Calculated properties

Compound; Symmetry; System; Functional; Cell volume per atom [A^3/atom]; lab value
FeCd2OCl5; P2/m, monoclinic; -; r²SCAN+U; 27.4; -
TiFeLiO4; Imma, orthorhombic; -; r2SCAN meta-GGA; 10.5; -
RbPt4P; P4/n; no spin; r2SCAN meta-GGA; 27.0; -
RbLuF4; P-3m1; -; HSE06 hybrid DFT; 16.8; -
Ga9Co2Ba; P6/mmm, hexagonal; -; r2SCAN meta-GGA; 17.5; -
half-Heusler AlLiSi; -; -; DFT (PBE); 17.4; volume = 17.38 Å³/atom (diffraction)
In2GaPS2; P3m1; -; r²SCAN+rVV10; 24.2; -
rock-salt cesium fluoride; -; -; DFT (PBEsol); 26.4; volume = 27.11 Å³/atom (diffraction)